* YCuSe2 [P2/m, no. 10]: DFT-HSE06 calculated minimum direct energy gap 1.98 eV, calculated band gap with SOC 1.55 eV
* Cs2SrSnCl6 [Fm-3m, no. 225]: DFT-HSE06 calculated minimum direct energy gap 4.39 eV, calculated band gap with SOC 4.30 eV, calculated direct gap Eg,dir with spin-orbit coupling included 4.30 eV
* KNaNp2Br8 [P-1]: DFT-HSE06 calculated minimum direct energy gap 3.19 eV
* C6H7N2NaO6 [P-1]: DFT-HSE06 calculated minimum direct energy gap 4.34 eV, calculated band gap with SOC 4.34 eV
* PbTe [Cm]: DFT-HSE06 calculated minimum direct energy gap 1.25 eV, calculated band gap with SOC 0.57 eV, calculated direct gap Eg,dir with spin-orbit coupling included 0.71 eV; vs experimental value: PbTe (phase not stated): band gap = 0.32 eV (300 K, conduction band minimum at L); PbTe (rocksalt, Fm-3m): smallest direct gap = 0.32 eV (300 K, direct)
* InIrCl6 [C2]: DFT-HSE06 calculated minimum direct energy gap 3.77 eV, calculated band gap with SOC 3.63 eV, calculated direct gap Eg,dir with spin-orbit coupling included 3.69 eV
* β-GeS2 [P21/c], on the r2SCAN+rVV10 structure: G₀W₀@HSE06 calculated minimum direct energy gap 4.35 eV
* Dy4Te3S4 [C2/m, no. 12]: GW (G₀W₀@r²SCAN) (remark: 4f levels left out) calculated minimum direct energy gap 2.51 eV, quasiparticle weight at the valence band maximum 0.77, CBM quasiparticle weight Z 0.78, calculated band gap with SOC 2.41 eV, calculated direct gap Eg,dir with spin-orbit coupling included 2.44 eV
* C12H18MoN6O3 [R-3, no. 148]: DFT-HSE06 calculated minimum direct energy gap 4.95 eV, calculated band gap with SOC 4.90 eV
* MgCd2Te3 [Cc]: DFT-HSE06 calculated minimum direct energy gap 2.08 eV, calculated band gap with SOC 1.79 eV
* Sr2NbVO6 [I4/m]: r²SCAN+U calculated minimum direct energy gap 0.63 eV
* Na2YInBr6 [R3]: DFT-HSE06 calculated minimum direct energy gap 4.16 eV, calculated band gap with SOC 4.00 eV
* Cs2KGaOS2 [P2_1/c, no. 14]: DFT-r2SCAN calculated minimum direct energy gap 3.37 eV
* delafossite CuScO2 [R-3m]: DFT-r2SCAN calculated minimum direct energy gap 2.47 eV; vs experimental value: optical gap = 3.88 eV (3-layer polytype, powder, UV-vis absorption spectra)